[DFT-r2SCAN] Sr3LaTi4N8 in P4mm: average volume per atom = 14.4 A^3/atom
[DFT-r2SCAN] LiBi2TaS6 in R3: average volume per atom = 23.4 A^3/atom
[DFT-r2SCAN] AuBa₈Pd₂Pt in No. 10: average volume per atom = 45.6 A^3/atom
[DFT-r2SCAN] AlCrZr in No. 74: average volume per atom = 17.6 A^3/atom
[PET-OMat-S (machine-learned potential)] Ca₂O₄Zr in No. 139: average volume per atom = 14.7 A^3/atom
[DFT-r2SCAN] AuEu₃ in No. 62: average volume per atom = 34.4 A^3/atom
[DFT-r2SCAN] Au₃Pt₂Sr₈ in No. 65: average volume per atom = 32.4 A^3/atom
[DFT-r2SCAN] GaLa₂Rh₄Si₃ in No. 115: average volume per atom = 17.8 A^3/atom
[DFT-r2SCAN] Fe₂NbTi in No. 123: average volume per atom = 14.0 A^3/atom
[DFT-r2SCAN] RbYMo2O8 in P-3m1: average volume per atom = 19.9 A^3/atom
[r2SCAN+U] CuO₁₁P₄ in No. 2: average volume per atom = 12.3 A^3/atom [measured: volume = 12.28 Å³/atom (diffraction)]
[r2SCAN+rVV10] ClInSe in No. 14: average volume per atom = 26.5 A^3/atom
[DFT-r2SCAN] BaP₂S₈Te in No. 148: average volume per atom = 23.7 A^3/atom
[r2SCAN+rVV10] Cl₂Cs₅SbSe₄ in No. 38: average volume per atom = 42.5 A^3/atom
[HSE12] Ge₂MgPtSr in No. 119: average volume per atom = 20.4 A^3/atom
[r2SCAN+rVV10] GeRuSr in No. 129: average volume per atom = 22.8 A^3/atom